Calculated properties

With DFT-PBEsol, we obtain for Mg2LaInSi in I4mm a lowest Γ-point phonon frequency excluding acoustic modes (imaginary reported as negative) of 89.88 cm-1, an e-ph resistivity at 300 K (I ∥ ab) of 56.22 micro-ohm cm, a phonon-limited resistivity along the c axis at 300 K of 33.34 micro-ohm cm, an electron-phonon coupling constant λ of 0.615 and an electronic MFP λe (T = 300 K) of 4.002 nm.

Calculations on AgGaP2Se6 in P-31c with r2SCAN+rVV10 yield an ab-plane effective electron mass of 0.21 mₑ and a conduction-band effective mass along c of 0.30 mₑ.

With HSEsol, we obtain for FePt2 in P6_3/mmc, no. 194 a magnetization M of 1.44 μB/atom.

With PET-OMat-S (machine-learned potential), we obtain for Al5RuSc in P4/mmm, no. 123 a compression modulus of 99 GPa.

With DFT-r2SCAN, we obtain for BiO6Ra2Y in C2/m, no. 12 a lowest Γ-point phonon frequency excluding acoustic modes (imaginary reported as negative) of 63.03 cm-1, an average high-frequency dielectric constant of 4.423 and a directionally averaged long-wavelength refractive index of 2.103.

With DFT-PBEsol, we obtain for Ta7Al in Im-3m a formation energy of -0.04 eV atom⁻¹.

With DFT-PBE, we obtain for FO5PbSeV in Pbca, no. 61 a cell length a of 8.329 Å, a b of 13.228 Å and a lattice constant c of 10.024 Å. Experiment gives it a = 8.147, b = 13.026, c = 9.812 Å (293 K, diffraction, on the paper's own axes).

Calculations on Y2Bi in Pnma with r2SCAN+rVV10 yield a density of states at the Fermi energy including spin-orbit interaction of 0.52 per eV per atom.

With r2SCAN+U, we obtain for LiMnFeF6 in P321 a cV(298 K) of 0.818 kJ/(kg K).

With DFT-HSE06, we obtain for BeRbS3Tm in Cmcm, no. 63 (remark: 4f levels left out) a computed min. direct gap of 3.69 eV.

With DFT-r2SCAN, we obtain for Ba2Pd4PtSn3 in P-4m2, no. 115 a formation energy of -0.66 eV atom⁻¹.

Calculations on Ge4La3Li4 in Immm, no. 71 with DFT-r2SCAN yield an elastic stiffness constant C44 of 29.6 GPa, an elastic stiffness constant C55 of 45.3 GPa and an elastic stiffness constant C66 of 55.3 GPa.